Sr2La3PaN6 (C2/m) | r2SCAN | ΔE$_f$ -1.5 eV atom⁻¹
Ca$_3$Zn$_3$S$_5$Se (P3m1, No. 156) | r²SCAN+D3(BJ) | mean electronic dielectric constant ε$_∞$ 4.572 | mean long-wavelength refractive index 2.138 | birefringence (n$_e$ − n$_o$) -0.096
ScAl$_3$C$_3$ (P6$_3$/mmc, No. 194) | r²SCAN + spin-orbit coupling (remark: The undoped crystal's own electrons and holes change the coefficient by 10 μV/K or more up to 10¹⁹ per cm³ at 600 K and up to 10²⁰ at 900 K, and the second set's often at heavier doping and lower temperature too. Those values, of which some even have their sign reversed, hang on the gap, and on giving electrons and holes the same relaxation time. r2SCAN usually makes a gap too narrow. HSE06 gives these bands a gap of 0.74 eV) | Seebeck coefficient at zero doping and T = 600 K -41 uV/K
Bi$_4$O$_9$ (R-3m, No. 166) | r2SCAN | shear modulus μ 36 GPa | tensile modulus 95 GPa
CoRuTe$_4$ (P2$_1$/c, No. 14) | r2SCAN | density of states at the Fermi level 0.32 per eV per atom
MnCoTe$_2$ (P-4m2, No. 115), isolated sheet, 1-layer | r²SCAN+rVV10 | magnetic moment 1.3 μB/atom
potassium fluoride (100) grown on ferroelectric orthorhombic hafnium oxide (100) | r²SCAN+rVV10 | work of separation per unit area 0.882 J m-2 | smallest cross-interface atomic separation 2.18 angstrom | interfacial dipole energy -2.97 eV
VNbMo$_6$ (P4/mmm, No. 123) | r2SCAN | mean atomic volume 16 A^3/atom
C$_7$H$_{11}$NO$_4$ (P2$_1$, No. 4) | r²SCAN+rVV10 shifted to the HSE06 gap | absorption threshold for vertical transitions at α = 1 μm⁻¹ 6.31 eV | calculated blueshift of the absorption onset from the bandgap 0.00 eV | absorption threshold for vertical transitions at α = 10 μm⁻¹ 6.43 eV | direct absorption coefficient at 589 nm 0.00 per μm | ideal PCE at 0.5 μm absorber thickness (direct transitions only) 0.0 %
non-crystalline S$_{55}$Te$_{38}$Ge$_7$ | r²SCAN+rVV10 (remark: a learned potential made the glass; its conductivities tend to be high) | Cahill–Pohl κ$_{min}$ at 300 K 0.28 W/mK | high-temperature k$_{min}$ from the Cahill model 0.28 W/mK | longitudinal sound velocity 2.34 km s⁻¹ | v$_T$ 1.26 km s⁻¹
Fe$_2$MoO$_6$ (Pbcn, No. 60) | r²SCAN+U | crystal density 5.21 g/cm3
La$_4$CBi$_2$ (I4/mmm, No. 139) | r²SCAN+rVV10 | volume-specific absorption cross-section σ$_{abs}$/V of a small sphere in H₂O (400–700 nm) 13 μm²/μm³ | volume-specific absorption cross-section σ$_{abs}$/V of a small sphere in H₂O (700–1350 nm) 10 μm²/μm³
Zr3Hf on amorphous Al2O3 | r²SCAN with HSE06 band edges (remark: a learned potential made the glass; doubtful) | p-type Schottky barrier height 4.641 eV
Ba2Ag2SnSe4S (Cm) | PET-OMAD-S (machine-learned potential) (remark: without LO-TO splitting) | highest phonon wavenumber at q = 0 (without LO–TO splitting) 208 1/cm
Al$_2$Si$_4$O$_{10}$(O$_2$) (P-1, No. 2), positive charge carriers (holes) | r²SCAN + spin-orbit coupling (remark: The holes are so heavy that they may hop rather than move in bands, which the calculation assumes) | S (600 K, doping 1e+18 cm⁻³) 784 uV/K | S (600 K, doping 1e+19 cm⁻³) 585 uV/K | S (600 K, doping 1e+20 cm⁻³) 386 uV/K | S (600 K, doping 1e+21 cm⁻³) 179 uV/K
SrBi$_2$ZrO$_6$ (R3, No. 146), external pressure of 4 GPa | r2SCAN | static dielectric constant 36
K$_2$NiTe$_2$ (Immm, No. 71) | r²SCAN+rVV10 | hole effective mass along the a axis 1.5 m_e | hole mass along the b-axis 2.7 m_e | hole mass parallel to the c-axis 7.0 m_e
Pd$_2$AgZn (P4/mmm, No. 123) | LDA | density of states N(E) averaged over approximately E$_F$ ± 0.2 eV 0.241 states/eV per atom | average v$_F$ 9.470 10⁵ m/s
Hf$_3$Fe (Immm, No. 71) | r2SCAN | mean atomic volume 19 A^3/atom
cerium(III) nitride (Fm-3m, No. 225) | r2SCAN | shear modulus μ 79.7 GPa | tensile modulus 196 GPa | Poisson's ratio (μ) 0.23 | crystal density 7.81 g/cm3 | bulk modulus (K) 123 GPa | universal anisotropy factor A$_U$ 0.01; vs lab value: density = 7.89 g/cm³, bulk modulus = 153 GPa (X-ray diffraction under pressure)
Co8P8Te5Se3 (P1), -2% biaxial strain in the (001) plane | TPSSh | calculated E$_{gap}$ 1.0 eV
CrMn$_2$Ru$_3$ (C2/c, No. 15) | r2SCAN | mean atomic volume 13 A^3/atom
Sr2MnZnO2SeS (P3m1), 1 + 1 superlattice | WC | largest local spin magnetic moment μ$_{spin}$ 3.972 μ_B
non-crystalline ZrO$_2$-HfO$_2$-La$_2$O$_3$ (29.2 mol% HfO$_2$ and 8.1 mol% La$_2$O$_3$, balance ZrO$_2$) | r²SCAN+rVV10 (remark: a learned potential made the glass) | phonon heat capacity C$_v$(100 K) in the harmonic approximation 0.151 J/(g K) | phonon heat capacity C$_v$(150 K) in the harmonic approximation 0.230 J/(g K) | phonon heat capacity C$_v$(200 K) in the harmonic approximation 0.292 J/(g K) | phonon heat capacity C$_v$(250 K) in the harmonic approximation 0.336 J/(g K) | phonon heat capacity C$_v$(300 K) in the harmonic approximation 0.368 J/(g K) | phonon heat capacity C$_v$(400 K) in the harmonic approximation 0.408 J/(g K)